formula, space group, case, functional, result, observed
Mg5Au4Ga4, I4/m, -, DFT (r2SCAN), ratio of absorption cross-section to particle volume for a small sphere suspended in water at wavelengths of 400 to 700 nm 9.3 μm²/μm³; ratio of absorption cross-section to particle volume for a small sphere suspended in water at wavelengths of 700 to 1350 nm 2.2 μm²/μm³, -
K3Y2InS6, C2/m, -, r²SCAN+rVV10, electron effective mass me* along the a direction 0.50 m0; effective electron mass in the b direction 0.50 m0; me* (⊥ ab) 27 m0, -
Cs2IrCl6, Fm-3m, -, r²SCAN+rVV10, valence-band effective DOS at room temperature 2.2e+20 cm^-3; energy offset to the valence-band maximum of the other spin channel 0.22 eV, -
MnPt5Zn2, I4/mmm, -, DFT (r2SCAN), heat of formation -0.54 eV atom⁻¹, -
ScMnPd2, P4/mmm, -, DFT (r2SCAN), ρλ along the worst axis 16.3 ×10⁻¹⁶ Ω m², -
monoclinic GaTe, -, -, hybrid DFT (HSE06), computed direct gap Eg^dir 1.99 eV, "band gap 1.66 eV (monoclinic layered, photoluminescence)"
In2Al2NAs3, Cm, -, DFT (PBEsol), lowest q = 0 optical phonon frequency ν_opt (minus sign if imaginary) 42.86 1/cm, -
CaMo6S8, R-3, "(10-11) surface, ending in half a plane of Ca over S", DFT (r2SCAN), E_vac − EF 4.62 eV, -